crystal, space group, system, method, result, lab value
NiWO4 (nickel tungsten oxide), "P2/c, No. 13", up-up-down-down antiferromagnetic order, GGA-PBEsol, largest spin moment on one atom 1.459 μB; energy relative to the parallel start -14.00 meV per Ni atom, "NiWO4 (P2/c): ordered moment = 2.25 μB (single crystal, for Ni, single-crystal neutron diffraction)"
CrO2, Fm-3m, on the lattice of WO2, WC, largest spin moment on one atom 2.194 μB, -